Calculated properties

DFT-r2SCAN gives Ca₄PdIn in C2/c a unscreened plasma energy of free electrons of 2.58 eV, a least unscreened plasma energy over polarisations of 2.38 eV, a lowest plasmon of 9.71 eV, a plasmonic quality −ε1/ε2 at 633 nm of 0.94, a sunlight absorbed by an opaque piece of 36 % and a daylight through a 10 nm film of 44 %. r²SCAN+U gives Ca₂NbMoO₆ in C2/m an energy of formation of -3.00 eV/atom. DFT-r2SCAN gives Nb₄GeC₃ in P6₃/mmc a resistivity times mean free path along worst axis of 17.0 ×10⁻¹⁶ Ω m². DFT-PBEsol predicts that InGa3N4 in P-4m2 (+2.25% uniaxial strain along [100]) has a calculated smallest direct gap of 0.780 eV. As measured, InGa3N4 (alloy, P63mc) has a band gap of 2.55 eV (film, 105 nm, 295 K, optical transmission). rev-vdW-DF2 predicts that CdSe in R3m has a calculated smallest direct gap of 0.401 eV. As measured, CdSe (hexagonal, P63mc) has a band gap of 1.74 eV. DFT-r2SCAN gives Zr₄ZnO₂ in Cmcm a shear modulus of 79 GPa and a Young's modulus of 204 GPa. DFT-r2SCAN predicts that U4Co7B6 in Im-3m has a volume of 12.7 Å³/atom. DFT-r2SCAN gives CsPd₂F₅ in Imma a field gradient Vzz (Cs) of -5.47 ×10²¹ V/m², a field gradient's asymmetry (Cs) of 0.98, a quadrupole coupling size (Cs) of 0.454 MHz and a highest NQR line (Cs) of 0.087 MHz.